Formula & Symmetry & System & expt. & Method & Volume [A^3/atom] \\
\hline
Na$_{2}$NpI$_{6}$ & R$\bar{3}$ & - & - & r2SCAN+rVV10 & 39 \\
ScFeRh2 & P4/mmm & - & - & DFT-r2SCAN & 15 \\
Cu(BF$_{4}$)F$_{2}$ & P2$_{1}$/c & - & - & r2SCAN+rVV10 & 11 \\
Pb$_{4}$CGe$_{3}$ & P$\bar{4}$m2 & biaxially strained by -1.5% in the (001) plane & - & DFT-PBEsol & 28 \\
Ba2La2Cu2Se3S3 & Pm & 1 + 1 superlattice & - & DFT-PBEsol & 27 \\
Ag4PtAu & P-3m1 & 2 + 2 superlattice & - & DFT-r2SCAN & 17 \\
Ca$_{4}$PdN & C2/c & - & - & DFT-r2SCAN & 25 \\
Zn$_{3}$BeO$_{4}$ & I$\bar{4}$2m & - & - & DFT-r2SCAN & 10 \\
GaPTe3Se & P1 & - & - & r2SCANh & 32 \\
LaAlH$_{6}$ & R$\bar{3}$m & - & - & TM & 9 \\
Ta$_{7}$Co$_{6}$ & R$\bar{3}$m & - & - & DFT-PBEsol & 14 \\
In$_{4}$Hf$_{2}$SiO$_{12}$ & P1 & - & - & PET-MAD-S 1.6 (machine-learned potential) & 12 \\
Ti$_{6}$BSi$_{2}$ & P$\bar{6}$2m & - & volume 14.86 Å³/atom (diffraction) & MACE-MPA-0 (machine-learned potential) & 15 \\
CaEuAuN & Cmcm & - & - & DFT-r2SCAN & 20 \\
C$_{2}$H$_{6}$Cd & P2$_{1}$/c & at 6 GPa & C2H6Cd (P21/c) at ambient pressure: volume 11.16 Å³/atom (150 K, diffraction) & r2SCAN+D4+SOC & 8 \\
LaW2Si2C & P4/mmm & - & - & DFT-r2SCAN & 16 \\
Ag$_{2}$Cu$_{3}$Al$_{2}$ & C2/m & - & - & DFT-PBEsol & 14 \\
LiTiRhPb & F$\bar{4}$3m & +0.5% uniaxial strain parallel to [001] & - & DFT-PBEsol & 16 \\
AgSnSb & F-43m & - & - & MACE-MPA-0 (machine-learned potential) & 27 \\
CuMg$_{16}$Hg$_{16}$S$_{32}$ & P2 & non-spin-polarized & - & DFT-r2SCAN & 24 \\
rock-salt lanthanum phosphide & Fm$\bar{3}$m & - & volume 27.18 Å³/atom (diffraction) & r2SCAN+rVV10 & 28 \\
Na$_{2}$PtS$_{2}$ & Immm & -1.6% uniaxial strain parallel to [010] & - & PET-OMAD-S+D3(BJ) (machine-learned potential) & 18 \\
RbMgAsCl$_{6}$ & P312 & - & - & DFT-HSE06 & 30 \\
VPd & P4/mmm & - & - & r2SCAN+SOC & 14 \\
CdIn$_{4}$As$_{4}$Se & R3m & - & - & r2SCAN+rVV10 & 28 \\
CsNa2TeCl & Cmcm & - & - & r2SCAN+rVV10 & 33 \\
C$_{4}$H$_{8}$N$_{2}$O$_{2}$S & P$\bar{1}$ & - & volume 9.64 Å³/atom (173 K, diffraction) & r2SCAN+rVV10 & 9 \\
PbLaO$_{2}$Br & I4mm & - & - & DFT-PBEsol & 21 \\
Sr$_{3}$Rh$_{4}$Zn$_{2}$ & C2/m & - & - & DFT-r2SCAN & 22 \\
RhCo$_{4}$Ni & P3m1 & - & - & DFT (LDA) & 11 \\
cadmium tin arsenide & Amm2 & - & - & PET-OMAD-S (machine-learned potential) & 28 \\
RuCu$_{4}$Zn$_{5}$ & Pmmm & - & - & DFT-r2SCAN & 13 \\